DFT results

Compound; Symmetry; System; Theory; Volume [Å³/atom]; experimental value
Al6O10; C2/m; -; r2SCAN+rVV10; 9.2; -
Sc6As2PSb3; C2/m; -; PBEsol; 21.7; -
Sn2InAg4Sb; I4/mmm; -; rVV10; 25.1; -
TiGa7; Fm-3m; +0.5% biaxial strain in the (001) plane; PBEsol; 16.6; -
Al3GaN4; R3m; -; vdW-DF; 11.2; -
Ba3WO6 (tribarium tungstate); P-1; -; r2SCAN; 17.4; -
AuPdGdSi2; I-4m2; -; r2SCAN; 17.8; -
GaPtZr4; I422; -; LDA; 19.1; -
Nb2TaSe6H3; Cm; Cm-type order, 33% pairs of dissimilar atoms; HSE06+D3; 16.7; -
CuGeSb; P2_13; -; HSE06; 19.6; -
Ga2Ti3Zr3Si; P-62m; -; r2SCAN; 18.3; -
fluorite-type tin dioxide; -; -; rev-vdW-DF2; 11.7; SnO2 (P42/mnm): volume = 11.92 Å³/atom (diffraction)
SnWO5; Amm2; -; MACE-MPA-0 (machine-learned potential); 14.5; -
PtCo3; Pmmm; -; r2SCAN; 12.1; -
Y6S5; C2/m; -; r2SCAN; 22.6; -
Co2CrMo; Fm-3m; -; r2SCAN; 12.6; -